{"formula": "K2LiWSb3O12", "sg": "P312, No. 149", "xc": "r²SCAN", "ΔEf [eV atom⁻¹]": -1.89}
{"formula": "CuSiAsS", "sg": "R3m, No. 160", "xc": "r²SCAN", "average volume per atom [Å^3/atom]": 19.0}
{"formula": "PbAc2Th2O6", "sg": "I4/mmm, No. 139", "case": "wavelength: 633, thickness: 200", "xc": "GGA-PBEsol", "plasma energy (minimum over polarisation directions) [eV]": 0.01, "width of the transparency window above the lowest plasmon [eV]": 1.16, "reflectance (633 nm) [%]": 14, "−Re(ε)/Im(ε) at a wavelength of 633 nm": 0.00, "L* colour parameter": 51, "CIE a*": -2}
{"formula": "Cu7Sb", "sg": "P4/mmm, No. 123", "xc": "r²SCAN", "crystallographic density Dx [g/cm³]": 9.13, "cohesive energy (E_coh) [eV atom⁻¹]": 3.66, "Fermi-level density of states [per eV per atom]": 0.263}
{"formula": "MgZn", "sg": "Pmma", "xc": "r²SCAN", "magnetization M [μB per atom]": 0.00}
{"formula": "marcasite-type FeSe2", "sg": "Pnnm", "xc": "PET-OMAD-S (machine-learned potential)", "Hill shear modulus [GPa]": 90.53, "Hill Young's modulus EH [GPa]": 219.4, "Poisson's ratio from the Hill-averaged bulk and shear moduli": 0.211, "vL (polycrystal) [km s⁻¹]": 5.763, "polycrystalline transverse sound velocity [km s⁻¹]": 3.486, "Debye temperature from elastic constants [K]": 456.4, "observed": "Debye temperature = 366 K (calorimetric, low-temperature limit)"}
{"formula": "NaSrFe2O6", "sg": "Fm-3m, No. 225", "xc": "r²SCAN", "E(lowest non-FM order) − E(FM) [meV per magnetic atom]": 65}
{"formula": "CsSc3Bi2Te2", "sg": "R-3m, No. 166", "xc": "r2SCAN+rVV10", "ΔEf [eV atom⁻¹]": -1.16}
{"formula": "CsTlThCl6", "sg": "F-43m, No. 216", "xc": "HSE", "computed direct gap Eg^dir [eV]": 5.52}
{"formula": "CsIr(PO4)2", "sg": "C2/m, No. 12", "xc": "r2SCAN linear response, Monte Carlo", "Néel point calculated by the linear-response method [K]": 33}
{"formula": "BaSrNH", "sg": "P3m1, No. 156", "xc": "DD-RSH-CAM with spin-orbit coupling", "computed excess of the smallest direct bandgap over the fundamental bandgap at the DD-RSH-CAM level [eV]": 0.18}
{"formula": "Ti2GeO6", "sg": "C222", "xc": "GGA-PBE", "average volume per atom [Å^3/atom]": 19.2}
{"formula": "CaGeO3", "sg": "R-3c, No. 167", "xc": "PET-OMat-S (machine-learned potential)", "average volume per atom [Å^3/atom]": 14.9, "observed": "CaGeO3 (Pnma): volume = 10.32 Å³/atom (diffraction)"}
{"formula": "Ti2NbRu3", "sg": "P4/mmm", "xc": "PET-OMat-S (machine-learned potential)", "remark": "without LO-TO splitting", "ω_max(Γ) [1/cm]": 326}
{"formula": "Tl2SnTeBr2", "sg": "P3m1, No. 156", "xc": "r²SCAN", "average volume per atom [Å^3/atom]": 35.9}
{"formula": "CoPt4SnSe12", "sg": "C2/m, No. 12", "xc": "r2SCAN+rVV10", "crystallographic density Dx [g/cm³]": 8.21, "energy above the convex hull of competing phases [meV per atom]": 19, "cohesive energy (E_coh) [eV atom⁻¹]": 4.05, "Fermi-level density of states [per eV per atom]": 0.20}
{"formula": "PbEu2SnTe4", "sg": "P4/mmm, No. 123", "xc": "r2SCAN+rVV10", "site magnetic moment (max.) [μ_B]": 6.88, "μ_0M_s [T]": 0.00, "E(lowest non-FM order) − E(FM) [meV per magnetic atom]": -5}
{"formula": "Li3HSe", "sg": "P63/mmc, No. 194", "xc": "r2SCAN+rVV10", "magnetization M [μB per atom]": 0.00}
{"formula": "Ba2Zn2GaGe", "sg": "Pmmn, No. 59", "xc": "r²SCAN", "average volume per atom [Å^3/atom]": 28.3}
{"formula": "CsAgH2", "sg": "P4/mmm, No. 123", "xc": "r²SCAN", "crystallographic density Dx [g/cm³]": 4.16, "energy above the convex hull of competing phases [meV per atom]": 28, "cohesive energy (E_coh) [eV atom⁻¹]": 2.16}
{"formula": "FeSeS", "sg": "P2/m, No. 10", "case": "superlattice period 1 + 1", "xc": "GGA-PBEsol", "crystallographic density Dx [g/cm³]": 6.347, "mean nearest-neighbour distance [Å]": 2.255, "cell length a [Å]": 4.580, "unit-cell edge length b [Å]": 3.452, "lattice parameter c [Å]": 5.530, "β (conventional cell) [deg]": 92.54}
{"formula": "fluorite-type LuH2", "sg": "Fm-3m, No. 225", "case": "under biaxial strain of +1.5% in the (001) plane", "xc": "r²SCAN", "minimum optical phonon frequency ω_min at the Γ point (imaginary modes negative) [1/cm]": 949.7, "phonon contribution to the basal-plane electrical resistivity at 300 K [μΩ cm]": 14.58, "c-axis resistivity due to electron-phonon scattering at 300 K [μΩ cm]": 15.00, "λ": 0.343, "average distance an electron travels between collisions at 300 K [nm]": 9.659, "observed": "unstrained LuH2 (cubic fluorite, Fm-3m): resistivity = 9.3 μΩ cm (295 K, four-probe resistivity)"}
{"formula": "GaBP2", "sg": "R3m, No. 160", "xc": "PBE+D3(BJ)", "electron effective mass [m_e]": 0.32}
{"formula": "KAlO2", "sg": "I-42d, No. 122", "xc": "r²SCAN", "high-frequency dielectric constant": 2.58, "frequency of the lowest-lying optical mode [1/cm]": 104, "ω_max(Γ) with LO–TO splitting [1/cm]": 937, "frequency of K vibrating in phase with its periodic images [1/cm]": 141}
{"formula": "AlBAs2", "sg": "P-4m2, No. 115", "xc": "GGA-PBE", "computed minimum vertical band gap [eV]": 0.726}
{"formula": "BaIrIn2", "sg": "Cmcm, No. 63", "xc": "r²SCAN", "crystallographic density Dx [g/cm³]": 8.81, "energy above the convex hull of competing phases [meV per atom]": -5, "cohesive energy (E_coh) [eV atom⁻¹]": 3.99, "Fermi-level density of states [per eV per atom]": 0.48}
{"formula": "CaPb3S4", "sg": "R-3m, No. 166", "xc": "r²SCAN", "average volume per atom [Å^3/atom]": 25.9}
{"formula": "NdReB2O8", "sg": "P-1, No. 2", "xc": "r2SCAN+rVV10", "crystallographic density Dx [g/cm³]": 4.90, "energy above the convex hull of competing phases [meV per atom]": 33}
{"formula": "YPd2Si2", "sg": "I4/mmm, No. 139", "xc": "r²SCAN", "ΔEf [eV atom⁻¹]": -0.99}
{"formula": "BaSnS2", "sg": "P21/c, No. 14", "xc": "r²SCAN", "crystallographic density Dx [g/cm³]": 4.48, "energy above the convex hull of competing phases [meV per atom]": -19, "cohesive energy (E_coh) [eV atom⁻¹]": 4.31, "observed": "density = 4.65 g/cm³ (monoclinic, calculated from X-ray cell)"}
{"formula": "trigonal Te", "sg": "P3121", "case": "(0001) surface, 9.9 Å film", "xc": "GGA-PBEsol", "surface energy [J/m2]": 0.49}
{"formula": "SmMgCuAs2", "sg": "P3m1", "case": "temperature: 300", "xc": "Boltzmann equation in PET-OMat, on a structure that the potential relaxed and DFT didn't", "off-diagonal share of the lattice thermal conductivity at 300 K in an MLIP-based BTE calculation [%]": 8, "four-phonon scattering fraction for heat-carrying phonons at 300 K (BTE, MLIP) [%]": 20, "phonon mean free path at 50% cumulative lattice thermal conductivity at 300 K (BTE, machine-learning potential) [nm]": 13.7}